formula  symmetry  system  observed  functional  result
TaSi₂N₄  P6₃/mmc, No. 194  -  -  PBE  volume per atom 12 Å³ per atom
B3 AlP  -  +1.6% biaxial strain in the (110) plane, other dimensions held  unstrained AlP (F-43m): band gap 2.45 eV (300 K, indirect)  HSE06@PBE  computed E_gap 2.3 eV
half-Heusler TiNiSn  F-43m  -  -  r2SCAN  ΔEf -0.6 eV atom⁻¹
MnFe(CO3)2  P2/c  -  -  r2SCAN  ρ_calc 3.85 g/cc; E_compound − E_competing phases 13 meV per atom; atomization energy per atom 5.60 eV atom⁻¹
InGaS3  R3m  -  -  optB86b-vdW  ρ_calc 4.21 g/cc; E_compound − E_competing phases 17 meV per atom
Ca₂PdTiO₆ (calcium palladium titanium oxide)  P2₁/c, No. 14  -  -  HSE06  computed smallest valence-to-conduction band separation at the same k-point 2.48 eV
Re₃Os intermetallic  Pm3̄m, No. 221  -  -  PBE  ΔEf 0.0 eV atom⁻¹
galena (PbS)  Fm3̄m, No. 225  +1.5% biaxial strain in the (111) plane  -  PW91  strain energy 2.884 meV per atom; average in-plane stress (tensile positive) 1.166 GPa
CaTiOF4  Cc  -  -  PBEsol  volume per atom 14 Å³ per atom
Rb₂CuPtO₄ (rubidium copper platinum oxide)  Cmmm, No. 65  -  -  r2SCAN  maximum atomic magnetic moment μ_max 0.50 Bohr magnetons; magnetisation μ0M 0.00 T; energy of the lowest non-ferromagnetic order relative to the ferromagnetic state -68 meV per magnetic atom
PdSbS  P2₁3, No. 198  on the lattice of NiSbS  -  PBEsol  density of states within about 0.4 eV of the Fermi energy 0.361 states/eV per atom
Re₃Al intermetallic  Cmcm, No. 63  -  -  r2SCAN  ΔEf 0.0 eV atom⁻¹
monoclinic InTaO₄  -  temperature: 300  -  Boltzmann equation in PET-MAD, on a structure that the potential relaxed and DFT didn't  coherence (tunnelling) conductivity normalised to total κL at 300 K (BTE, MLIP force constants) 3 %; relative contribution of four-phonon processes to the scattering of heat-carrying modes at 300 K, from the Boltzmann transport equation with a machine-learned potential 4 %; κ-weighted median phonon MFP (MLIP, BTE, 300 K) 45.2 nm
lithium niobate-type MgTiO₃  -  -  MgTiO3 (R-3): static permittivity 16 (microwave circulator material)  HSE06  static dielectric constant ε0 23
BaIr₂Ge₂ (barium iridium germanide)  I4/mmm, No. 139  (001) slab, another cut  -  r²SCAN+rVV10  surface energy 1.1 J m-2
LaO(OH)  Pmn21  -  -  r²SCAN+D4  ΔEf -2.8 eV atom⁻¹
Pd₆Sb₂As  P6̄2m, No. 189  -  -  r2SCAN  volume per atom 17 Å³ per atom
Hf(CN₂)₂  I4/mmm, No. 139  -  -  r2SCAN  volume per atom 11 Å³ per atom
Ge3Si  P-4m2  +3% uniaxial strain along [001]  -  PBEsol  volume per atom 22 Å³ per atom
LaOI  P4/nmm, No. 129  -  band gap 4.82 eV (powder, diffuse reflectance)  r2SCAN  computed E_gap 3.8 eV
YI₃ (yttrium iodide)  R3̄, No. 148  -  -  r2SCAN  electron effective mass 1.33 m0
TaNbC₂ (tantalum niobium carbide)  P6̄m2, No. 187  -  -  SevenNet-l3i5 (machine-learned potential)  wavenumber of the lowest-lying optical phonon at the Brillouin zone centre (negative if imaginary) 117.1 cm-1
4H-SiC with the addition of 2 Cl and 1 H (q = +2, structure 891754)  -  -  -  Ours   (PBEsol)  E_rel (start = 0) -1.16 eV
spinel Co₂SiO₄  -  -  Co2SiO4 (olivine, Pnma): ordered moment 3.86 μB (single crystal, for Co, 2.5 K, Co1 site (0,0,0), total moment, single-crystal neutron diffraction)  r²SCAN+U+rVV10  maximum atomic magnetic moment μ_max 2.62 Bohr magnetons; magnetisation μ0M 1.04 T; energy of the lowest non-ferromagnetic order relative to the ferromagnetic state 2 meV per magnetic atom